DFT results

HSE12s gives Nb3MoAl2C2 in P3m1 a computed electronic band gap of 0.00 eV. r2SCAN gives Zn<sub>4</sub>CoZr in Pmma a volume of 14.9 Å3/atom. HSE06 predicts that the Au<sub>K</sub> defect in AuKSe in Cmcm has an ε(0/-2) − E<sub>v</sub> of 2.40 eV and an E<sub>c</sub> − ε(0/-2) of 0.34 eV. r2SCAN+rVV10 predicts that C<sub>24</sub>H<sub>26</sub>Cd<sub>2</sub>N<sub>4</sub>O<sub>10</sub> in P-1 has an effective DOS N<sub>v</sub> (T = 300 K) of 1.6e+21 cm⁻³ and a VB1–VB2 splitting of 0.06 eV. HSE06 gives the (Mg<sub>Al</sub>–v<sub>Al</sub>) defect complex in rhombohedral AlLaO<sub>3</sub> (remark: the host may rearrange around v_Al(-1); a level of Mg_Al–v_Al may be missing) a pair binding energy (Mg<sub>Al</sub><sup>-1</sup> + v<sub>Al</sub><sup>-1</sup> → (Mg<sub>Al</sub>-v<sub>Al</sub>)<sup>-2</sup>, energy cost of separating the pair) of 0.34 eV. r2SCAN predicts that CuPdBaP<sub>2</sub> in I-4m2 has an interband contribution to ε<sub>2</sub> at 3 eV of 8.5 and an interband contribution to ε<sub>2</sub> at 5 eV of 8.2. r2SCAN+U shifted to the HSE06 gap predicts that CrUF6 in C2/m has a computed absorption onset energy minus bandgap of 0.00 eV, a direct absorption onset at α = 10 μm⁻¹ of 2.40 eV, a coefficient of direct absorption for 589 nm light of 0.00 per μm and a limiting efficiency of a 0.5-micrometre-thick solar cell based on the direct absorption spectrum of 13.1 %. r2SCAN predicts that ZnNbTa<sub>2</sub> in P4/mmm has a computed electronic band gap of 0.00 eV. HSE06 gives FeLiBr<sub>2</sub>I<sub>2</sub> in C2 (remark: doubtful) a m<sub>e</sub>* of 7.55 m0. r2SCAN gives Zr4Fe7Ge6 in Im-3m a mean density of states in a window of roughly ±0.4 eV centred on E<sub>F</sub> of 0.919 states/eV per atom, a spin polarization ratio near the Fermi energy of -29.53 % and a largest single-site spin moment (m<sub>max</sub>) of 2.139 μ_B. OFR2 gives PdPtYLa in F-43m a formation enthalpy of -0.95 eV atom⁻¹. PBE0 predicts that CaSiF6 in R-3 (-1% uniaxial strain along [0001]) has a computed electronic band gap of 10.52 eV. HISS predicts that wurtzite ZnS in P63mc has a m<sub>e</sub>* of 0.21 m0. As measured, it has an electron mass of 0.28 m_e (experimental value quoted from Madelung's 1992 compilation). HSE06 predicts that AuRbS<sub>3</sub> in C2/c has a computed electronic band gap of 2.85 eV. r2SCAN gives GaPt in P6<sub>3</sub>/mmc a Pt 5d electron count per atom (filled states) of 9.0, an E<sub>F</sub>-referenced center of mass of the occupied Pt 5d partial DOS of -3.69 eV, a Ga 4s electron count per atom (filled states) of 1.2, an E<sub>F</sub>-referenced center of mass of the occupied Ga 4s partial DOS of -6.76 eV, a Ga 4p electron count per atom (filled states) of 1.9 and an E<sub>F</sub>-referenced center of mass of the occupied Ga 4p partial DOS of -4.12 eV. HSE06 predicts that ScBi<sub>3</sub>O<sub>6</sub> in Ia-3 has a computed E<sub>g</sub>^dir of 3.29 eV.